DFT results

Ti3Ni20P6 [Fm-3m] by r2SCAN, harmonic, at constant volume -> CV(298 K) from r2SCAN harmonic phonons 644 J/(mol K)
glassy Si45As6Se49 (at.%) by r2SCAN+rVV10 (remark: a learned potential made the glass) -> vibrational entropy at room temperature 3.75 k_B per atom, phonon zero-point energy 43.0 meV per atom
Ti9Ni2Ru18B8 [P4/mbm] by r²SCAN -> ΔE_hull 37 meV per atom, atomization energy per atom 6.37 eV per atom, density of states at the Fermi energy 0.43 per eV per atom, band value of the electronic specific heat coefficient 37.0 mJ/(mol K²), ρ_calc 8.96 g/cm^3
Ir2AuZn4 [Cmmm] by r²SCAN -> ΔE_hull 0.0 meV per atom, atomization energy per atom 3.64 eV per atom, density of states at the Fermi energy 0.26 per eV per atom, band value of the electronic specific heat coefficient 4.20 mJ/(mol K²), ρ_calc 13.04 g/cm^3, ΔHf (incl. SOC) -0.267 eV per atom
Pt9SrBa2 [#166] by r²SCAN -> ΔE_hull 26 meV per atom, atomization energy per atom 5.46 eV per atom, density of states at the Fermi energy 0.58 per eV per atom, band value of the electronic specific heat coefficient 16.3 mJ/(mol K²), ρ_calc 14.64 g/cm^3, ΔHf (incl. SOC) -0.676 eV per atom
RuHf2 [#164] by PBEsol+DMFT -> electronic specific heat coefficient 9.813 mJ/(mol K²)
Ag2Ca3Si4 [#12] by r²SCAN -> ΔE_hull 51 meV per atom, atomization energy per atom 3.85 eV per atom, density of states at the Fermi energy 0.38 per eV per atom, band value of the electronic specific heat coefficient 8.10 mJ/(mol K²), ρ_calc 3.79 g/cm^3
RhSeF [C2/m] by r2SCAN+rVV10 -> entropy of lattice vibrations at 50 K 7.2 J/(mol K), entropy of lattice vibrations at 100 K 22.8 J/(mol K), entropy of lattice vibrations at 200 K 56.4 J/(mol K), entropy of lattice vibrations at 298 K 81.9 J/(mol K), entropy of lattice vibrations at 600 K 131.1 J/(mol K), entropy of lattice vibrations at 1000 K 168.6 J/(mol K)
CoNi [C2/m] by PBEsol+DMFT -> electronic specific heat coefficient 36.22 mJ/(mol K²)
K5Rb4As3 [#12] by r2SCAN+rVV10 -> ΔE_hull 98 meV per atom, atomization energy per atom 1.78 eV per atom, density of states at the Fermi energy 0.02 per eV per atom, band value of the electronic specific heat coefficient 0.6 mJ/(mol K²), ρ_calc 2.55 g/cm^3
Co3W [#59] by r²SCAN -> Cv (T = 50 K) 17.2 J/(mol K), Cv (T = 100 K) 53.2 J/(mol K), Cv (T = 200 K) 83.6 J/(mol K), Cv (T = 298 K) 92.0 J/(mol K), Cv (T = 600 K) 97.6 J/(mol K), Cv (T = 1000 K) 99.2 J/(mol K)
Hg2SrF8 [#97] by r²SCAN -> entropy of lattice vibrations at 50 K 53 J/(mol K), entropy of lattice vibrations at 100 K 131 J/(mol K), entropy of lattice vibrations at 200 K 260 J/(mol K), entropy of lattice vibrations at 298 K 352 J/(mol K), entropy of lattice vibrations at 600 K 531 J/(mol K), entropy of lattice vibrations at 1000 K 669 J/(mol K)
Ti2Co [Cmcm] by r²SCAN -> ΔE_hull 82 meV per atom, atomization energy per atom 4.89 eV per atom, density of states at the Fermi energy 0.85 per eV per atom, band value of the electronic specific heat coefficient 6.03 mJ/(mol K²), ρ_calc 5.94 g/cm^3; vs measured: Ti2Co (Fd-3m): Sommerfeld coefficient 5.85 mJ/(mol K²) (by heat capacity, on a single crystal)
Ti5Zn2C3 [R-3m] by r²SCAN -> ΔE_hull 44 meV per atom, atomization energy per atom 5.63 eV per atom, density of states at the Fermi energy 0.39 per eV per atom, band value of the electronic specific heat coefficient 9.2 mJ/(mol K²), ρ_calc 5.18 g/cm^3
Au3In2 with 6/12 substitution of Au atoms by Pd and 2/8 substitution of In atoms by Sb by r²SCAN -> relative formation volume -3.74 %, formation energy (E_form) -0.354 eV/atom, decomposition energy (compound minus competing phases) 0.020 eV/atom
RaCo2P2 [I4/mmm] by r²SCAN -> ΔE_hull 0.0 meV per atom, atomization energy per atom 4.31 eV per atom, density of states at the Fermi energy 0.47 per eV per atom, band value of the electronic specific heat coefficient 5.50 mJ/(mol K²), ρ_calc 7.23 g/cm^3, ΔHf (incl. SOC) -0.777 eV per atom
amorphous Si85Y9Al6 oxynitride with 37% N by r2SCAN+rVV10 (remark: a learned potential made the glass) -> vibrational entropy at room temperature 1.54 k_B per atom, phonon zero-point energy 103 meV per atom
calcium ferrite-type magnesium aluminum oxide (MgAl2O4) by a learned potential, harmonic, on a structure that the potential relaxed and DFT didn't -> ω_upper/ω_lower of the lowest phonon gap (MLIP, 1 if none) 1, ZPE (MLIP) 87.2 meV per atom, vibrational contribution to the entropy at T = 298 K (ML potential) 82.6 J/(mol K); vs measured: MgAl2O4 (Fd-3m): standard entropy 80.92 J/(mol K) (298.15 K, low-temperature calorimetry)
glassy (SiO2)0.75(La2O3)0.15(Al2O3)0.1 by r2SCAN+rVV10 (remark: a learned potential made the glass) -> vibrational entropy at room temperature 2.03 k_B per atom, phonon zero-point energy 90.9 meV per atom
MgHfNi4 [F-43m] by PBEsol+DMFT -> electronic specific heat coefficient 12.366 mJ/(mol K²)
NiCoTiHf [#216] by r²SCAN -> ΔE_hull 112 meV per atom, atomization energy per atom 5.45 eV per atom, density of states at the Fermi energy 0.76 per eV per atom, band value of the electronic specific heat coefficient 7.20 mJ/(mol K²), ρ_calc 9.73 g/cm^3, ΔHf (incl. SOC) -0.349 eV per atom
AgNbTe2 [Cm] by r2SCAN+rVV10 -> ΔE_hull 93 meV per atom, atomization energy per atom 4.05 eV per atom, density of states at the Fermi energy 0.23 per eV per atom, band value of the electronic specific heat coefficient 2.12 mJ/(mol K²), ρ_calc 7.72 g/cm^3, ΔHf (incl. SOC) -0.310 eV per atom
GaNiZr4 [#97] by PBEsol+DMFT -> electronic specific heat coefficient 15.744 mJ/(mol K²)
Zn2AuTe3 [Cc] by r2SCAN+rVV10 -> ΔE_hull 99 meV per atom, atomization energy per atom 2.73 eV per atom, density of states at the Fermi energy 0.39 per eV per atom, band value of the electronic specific heat coefficient 5.52 mJ/(mol K²), ρ_calc 6.91 g/cm^3, ΔHf (incl. SOC) -0.280 eV per atom
AgLaSbH [#129] by r²SCAN -> ΔE_hull 0.0 meV per atom, atomization energy per atom 3.72 eV per atom, density of states at the Fermi energy 0.01 per eV per atom, band value of the electronic specific heat coefficient 0.08 mJ/(mol K²), ρ_calc 7.55 g/cm^3, ΔHf (incl. SOC) -0.799 eV per atom
Pd2SrGe2 [#129] by r²SCAN -> ΔE_hull 21 meV per atom, atomization energy per atom 4.26 eV per atom, density of states at the Fermi energy 0.46 per eV per atom, band value of the electronic specific heat coefficient 5.35 mJ/(mol K²), ρ_calc 7.47 g/cm^3
ZrYP2 [#166] by r²SCAN -> ΔE_hull 17 meV per atom, atomization energy per atom 5.84 eV per atom, density of states at the Fermi energy 0.39 per eV per atom, band value of the electronic specific heat coefficient 3.68 mJ/(mol K²), ρ_calc 4.92 g/cm^3
InGaO3 [R-3] by r²SCAN -> mean atomic volume Vat (T = 300 K) 11.24 Å³/atom, density ρ at room temperature 6.87 g/cm^3, bulk modulus without zero-point or thermal effects 200 GPa, 0 K bulk modulus 195 GPa, 300 K bulk modulus 193 GPa, constant-pressure heat capacity at room temperature 97.5 J/(mol K); vs measured: InGaO3 (P63/mmc): volume 11.42 Å³/atom (diffraction)
PbTaTi2 [#123] by PET-OMAD-S (machine-learned potential) -> lowest q = 0 optical phonon frequency ν_opt (minus sign if imaginary) 95.54 1/cm, average linear thermal expansion coefficient at room temperature 11.32 10⁻⁶/K, Grüneisen constant γ at room temperature 1.748, constant-pressure heat capacity at room temperature 96.72 J/(mol K), absolute entropy at 298.15 K 144.84 J/(mol K)
NiRhZn4 [C2/m] by r²SCAN -> ΔE_hull 72 meV per atom, atomization energy per atom 2.93 eV per atom, density of states at the Fermi energy 0.32 per eV per atom, band value of the electronic specific heat coefficient 4.50 mJ/(mol K²), ρ_calc 9.08 g/cm^3
glassy (Al2O3)0.565(P2O5)0.157(B2O3)0.13(SiO2)0.148 by r2SCAN+rVV10 (remark: a learned potential made the glass) -> vibrational entropy at room temperature 1.56 k_B per atom, phonon zero-point energy 102 meV per atom
Rh4TiMg3 [#166] by r²SCAN -> ΔE_hull 3 meV per atom, atomization energy per atom 4.63 eV per atom, density of states at the Fermi energy 0.41 per eV per atom, band value of the electronic specific heat coefficient 7.76 mJ/(mol K²), ρ_calc 7.56 g/cm^3